Calculations on CaCN2 (R-3m) with PBEsol yield a calculated min. direct gap of 4.276 eV.

With PBE+D3, we obtain for GaAlN2 (P3m1) (+2% biaxial strain in the (11-20) plane) a conduction-band effective mass of 0.22 m₀.

With r2SCAN+rVV10, we obtain for Lu2ZrSb2 (P4/nmm) a maximum directional plasma frequency ωp,max of 3.15 eV and a middle plasma frequency divided by the lowest of 6.0.

With r2SCAN, we obtain for CsCl-type YIr (spin polarisation off) a calculated band gap of 0.00 eV.

Calculations on TaMo2B6 (R-3m) with PBEsol yield a bulk modulus B0 of 313 GPa.

With vdW-DF-cx, we obtain for magnesium tetrahydroborate (P-3m1) an exfoliation energy per unit area of 9.4 meV/Å².

With r2SCAN, we obtain for cesium hexachlorotantalate(V) (C2/c) a volume per atom of 30.1 Å^3/atom.

With r2SCAN, we obtain for MgAs (Fm-3m) a net spin moment of 0.00 μ_B/atom.

Calculations on FePt2Ni (Pmmm) with SevenNet-l3i5 (machine-learned potential) yield a softest optical mode frequency at q = 0 (negative if unstable) of 62.66 cm-1.

With PBEsol, harmonic, we obtain for Pb3SnTe4 (R-3m) a PBEsol frequency of the lowest zone-center optical mode (imaginary given as negative) of 39 cm-1, a highest Γ-point phonon frequency without LO-TO splitting (PBEsol) of 126 cm-1, a PBEsol frequency of the softest cell-doubling mode (negative values denote imaginary modes) of 22 cm-1, a largest imaginary phonon frequency from PBEsol (shown as negative, 0 if none) of 0 cm-1, a PBEsol highest phonon frequency ω_max of 127 cm-1 and an average phonon wavenumber in GGA-PBEsol of 72 cm-1. Measurements on Sn0.25Pb0.75Te (alloy, Fm-3m) find a highest zone-centre phonon of 35.7 cm⁻¹ (film, 300 K, infrared reflectivity).

With PBEsol, we obtain for MgGeN2 (R-3m) (-0.8% uniaxial strain along [0001]) a C33 of 440.3 GPa, a C44 of 137.9 GPa, an energy difference ΔE with respect to the unstrained lattice of 0.874 meV/atom, a uniaxial stress (tension positive) of -3.410 GPa, a Hill-averaged Poisson ratio of 0.195 and a polycrystalline longitudinal sound velocity of 8.632 km/s.

With HSE06, we obtain for scheelite-type thallium(I) perrhenate a calculated band gap of 3.75 eV.

Calculations on β-RbCrCl3 (C2/m) with r2SCAN+U yield a calculated band gap of 1.42 eV.

With PBEsol, quasi-harmonic to first order, we obtain for epsilon-Ag3Sn an average linear thermal expansion coefficient at 300 K (PBEsol) of 20.4 10⁻⁶/K, a mode-averaged Grüneisen parameter at 300 K calculated with the PBEsol functional of 2.67 and a PBEsol temperature derivative of pressure at constant volume at 300 K of 6.00 MPa/K. Measurements on it find a linear thermal expansion coefficient of 22.2 10⁻⁶/K (289 to 509 K).

With HSE06, on r2SCAN's cells, we obtain for La3Au3Sb4 (I-43d) a dE_g/dP (HSE06) of -0.3 meV per GPa and a dE_g/d(ln V) (HSE06) of 0.02 eV.

With r2SCAN, we obtain for a neutral O vacancy in SnSi2O6 (C2) a vacancy-induced change in total magnetic moment of 0.00 μB.

With PBE, we obtain for Sr2AuGaSi2 (Imm2) a heat of formation of -0.58 eV/atom.

With PBE, we obtain for Tm2Mn2In (P4/mbm) a heat of formation of -0.06 eV/atom.

Calculations on InSCl (R3m) with rev-vdW-DF2 yield a ρ_calc of 4.06 g/cm3.

With PBEsol, we obtain for InAlO3 (10-10) (P63/mmc) (11.3 Å thick film) a surface ionization energy of 5.63 eV.

With PBE+U, we obtain for TlZnVO4 (P21) a volume per atom of 17.7 Å^3/atom.

With a study of an altermagnet's splitting in HSE06 (with r2SCAN+U's k-mesh correction), we obtain for NbMo2O6 (Pc) (remark: from a coarse k-mesh) a HSE06 mean altermagnetic band splitting of 0.046 eV.

With r2SCAN, we obtain for GaAs containing 10^17 Zn atoms/cm³, grown at 550 °C and anion richness 0.3 (0 = anion-poor, 1 = anion-rich) a log₁₀ of the hole density in cm⁻³ of 16.98, an acceptor ionization energy of 0.0222 eV and a supersaturation in energy terms of -0.956 eV.

Calculations on K4ClF3 (Pm-3m) with PBEsol (remark: doubtful) yield a mh* (harmonic average over directions) of 2.664 m₀.

Calculations on TiGe2O6 (C2) with PBE yield a ΔH_mix relative to GeO2 (P3121) and TiO2 (P3121) of -3.547 meV/atom.

Calculations on Zr2HCl2 (C2/m) with optB86b-vdW yield a ρ_calc of 4.71 g/cm3, an energy above the convex hull of competing phases of 20 meV/atom and a DOS at the Fermi level of 0.32 per eV per atom.

Calculations on Cs3GdI6 (P-31c) with PBE yield a heat of formation of -1.55 eV/atom.

With PBEsol, we obtain for Ti2InN MAX phase a bulk resistivity at room temperature of 31.5 uOhm cm.

Calculations on ZrSnS4 (001) (P2/m) with r2SCAN+rVV10 yield a depth of the valence band maximum below the vacuum level in semilocal DFT of 6.60 eV and a surface electron affinity (semilocal DFT) of 6.50 eV.

Calculations on MnFePd2 (Pmmm) with PBEsol yield a net spin moment of 0.00 μ_B/atom.

Calculations on NaAu (Fd-3m) with PBEsol yield a ρ_calc of 9.440 g/cm3, a mean nearest-neighbour (NN) spacing of 2.929 Å, a lattice parameter along the a axis of 6.764 Å and an avg. NN distance at the Au site (8 neighbors) of 2.929 Å.

With r2SCAN+rVV10, we obtain for Ir2Se2BrCl (Pmm2) a heat of formation of -0.42 eV/atom.